At the PBEsol level, BaSrAl2Ga2O8 (No. 147) (ε_biax = +0.5% in the (0001) plane) shows a lowest optical phonon at the zone centre (negative if imaginary) of 48.35 cm⁻¹, a mean electronic relative permittivity of 3.322, a long-wavelength refractive index (mean over directions) of 1.823 and a birefringence (extraordinary less ordinary index) of -0.054.
According to r2SCAN, Sc10C3Bi4 (I4/mmm) has a colour CIELAB (L*) of 64, a colour CIELAB (a*) of 1, a colour CIELAB (b*) of -5 and a colour CIELAB (C*) of 5.
According to EAM (force field), TaW5Ti2 (No. 139) has a volume of 16.5 Å³ per atom.
According to PBEsol, potassium hexafluororhodate(IV) (No. 164) has a density of states within about 0.4 eV of the Fermi level of 0.558 states/eV per atom, a spin polarisation near the Fermi level of -59.76 % and a largest spin moment on one atom of 0.525 μB.
At the r²SCAN+rVV10 level, La2BeSb4 (No. 115) shows a unscreened plasma energy of free electrons of 4.35 eV, a least unscreened plasma energy over polarisations of 1.63 eV, a lowest plasmon of 14.46 eV, a sunlight absorbed by an opaque piece of 50 %, a daylight through a 10 nm film of 35 % and a width of hyperbolic range of 0.56 eV.
According to MACE-MPA-0+D3(BJ) (machine-learned potential), TiSi2C3 (I-4m2) has a shear modulus (Hill average) of 71.64 GPa, a Young's modulus (Hill average) of 190.2 GPa, an elastic constant C11 of 332.4 GPa, an elastic constant C12 of 58.77 GPa, an elastic constant C13 of 155.2 GPa and an elastic constant C33 of 248.8 GPa.
At the HSE06 level, the Ge–O complex (Ge_Si–O_i) in 4H-silicon carbide shows a binding energy (positive if they attract) (Fermi level at the valence band's top) of -0.22 eV, a binding energy (positive if they attract) (Fermi level at mid-gap) of -0.11 eV, a binding energy (positive if they attract) (Fermi level at the conduction band's bottom) of -0.12 eV and a binding energy (positive if they attract) (between neutral defects) of -0.11 eV.
At the r²SCAN+rVV10 level, Na2SrBr2Cl2 (C2/m) shows a quadrupole coupling size (Sr) of 26.6 MHz, a highest NQR line (Sr) of 4.24 MHz, a field gradient Vzz (Br) of 5.88 ×10²¹ V/m², a field gradient's asymmetry (Br) of 0.05, a quadrupole coupling size (Br) of 43.9 MHz and a highest NQR line (Br) of 21.9 MHz.
At the r2SCAN level, LiSr3NbO6 (No. 167) shows a highest polar longitudinal frequency of 686 cm-1.
According to r²SCAN shifted to the HSE06 gap, CaYO(BO3) (No. 62) has a refractive index at 589 nm (along a) of 1.76, a refractive index at 589 nm (along b) of 1.74 and a refractive index at 589 nm (along c) of 1.77.
At the r²SCAN+rVV10 level, CsAg3Hg2SnAs4Se12 (No. 5) shows a shear modulus of 10 GPa and a Young's modulus of 25 GPa.
At the optB88-vdW level, Li2CdSn (No. 216) shows a volume of 20.0 Å³ per atom.
At the r2SCAN level, Y3GaO (Pm-3m) shows an elastic constant (C11) of 170 GPa, an elastic constant (C12) of 51.6 GPa and an elastic constant (C44) of 49.1 GPa.
At the PBEsol level, LiTaRuSn (F-43m) shows a static dielectric constant of 38.7.
At the r²SCAN shifted to the HSE06 gap + SOC level, NaBi3O2(AsO4)2 (No. 1) shows an onset of direct absorption at 1 per μm of 4.00 eV, a calculated onset above band gap of 0.36 eV, an onset of direct absorption at 10 per μm of 4.44 eV, a direct absorption at 589 nm of 0.00 per μm and an efficiency of an ideal solar cell 0.5 μm thick by direct absorption of 0.2 %.
At the r2SCAN level, Sr2Zn4AlGe3 (No. 115) shows a colour CIELAB (L*) of 75, a colour CIELAB (a*) of 3, a colour CIELAB (b*) of -6 and a colour CIELAB (C*) of 7.
According to PBEsol, lead(II) telluride (No. 194) (under uniaxial strain of +1.6% in the [11-20] direction, other dimensions fixed) (remark: doubtful: the smearing may have much effect on the result) has a lowest optical phonon at the zone centre (negative if imaginary) of 24.28 cm⁻¹.
At the HSE06 level, sulvanite-type copper tantalum selenide shows a calculated least direct gap of 3.03 eV and a calculated band gap with spin-orbit coupling of 2.43 eV. Experimentally, it has a band gap of 2.35 eV.
At the r2SCAN level, HoMoO4Cl (C2/m) shows a quadrupole coupling size (Cl) of 7.96 MHz and a highest NQR line (Cl) of 4.11 MHz.
At the HSE06 level, a Ge vacancy (VGe) in titanite-type CaGe2O5 (No. 15) (Wyckoff 4e, x = 0, y = 0.69, z = 0.25) (remark: further charges may be stable) shows a transition level above valence band (0/-2) of 2.47 eV, a transition level below conduction band (0/-2) of 2.15 eV, a transition level above valence band (-2/-4) of 3.10 eV and a transition level below conduction band (-2/-4) of 1.53 eV.
At the r²SCAN+rVV10 with HSE06 band edges level, Br on Se's site in CsAsSe2 (Pbca) (site 8c at 0.14 0.03 0.42, in the growth that favours it most) shows a formation energy with Fermi level in mid gap of 1.41 eV.
At the r2SCAN level, Sr2Ag4Al3 (No. 69) shows an absorption of a small sphere in water (400 to 700 nm) of 21 μm²/μm³ and an absorption of a small sphere in water (700 to 1350 nm) of 4.8 μm²/μm³.
According to r²SCAN+U, SrFe2(SeO3)4 (P2/m) has a mean on site force constant (Sr) of 79 N/m, a mean on site force constant (Fe) of 236 N/m, a mean on site force constant (Se) of 540 N/m and a mean on site force constant (O) of 224 N/m.
According to r²SCAN+rVV10, Nb2RhSe6 (No. 12) has a mean Bader charge (Rh) of 0.11 e, a mean Bader charge (Nb) of 1.64 e and a mean Bader charge (Se) of -0.57 e.
At the r2SCAN level, In7GeIrO8 (F-43m) shows a mean on site force constant (In) of 181 N/m, a mean on site force constant (Ge) of 503 N/m, a mean on site force constant (Ir) of 376 N/m and a mean on site force constant (O) of 175 N/m.
According to r2SCAN, CaAl2SiO6 (No. 9) (for T = 600 K) has a cubic forces at classical thermal displacements percent of harmonic of 18, a four phonon percent of heat carrying phonons scattering of 8 and a tunnelling percent of conductivity of 23.
At the r2SCAN level, K5Li2NdF10 (No. 62) (remark: 4f levels left out) shows a calculated band gap of 7.51 eV.
According to r²SCAN+rVV10 with the gap of HSE06, with independent particles, CuMg2GaSe4 (No. 121) has a film's extinction coefficient k at 633 nm of 0.00 and a film's refractive index n at 633 nm of 2.56.
At the r2SCAN level, Ba2PdZn4Ga3 (P-4m2) shows a bulk modulus of 55 GPa.
At the r2SCAN level, Mg5Au4Al (No. 123) shows a colour CIELAB (L*) of 95, a colour CIELAB (a*) of -1, a colour CIELAB (b*) of 1 and a colour CIELAB (C*) of 1.
According to r2SCAN, fcc aluminum has a bulk modulus of 94 GPa. When Al (Fm-3m) is measured, the bulk modulus is 75.2 GPa.
According to r2SCAN, the (001) surface plane of SrIn4 (No. 139) (Sr-terminated, with In beneath and, on the other side, In-terminated, with 2 In beneath) has a mean surface energy of 0.66 J/m² and a mean tensile surface stress averaged over directions of 0.9 N/m.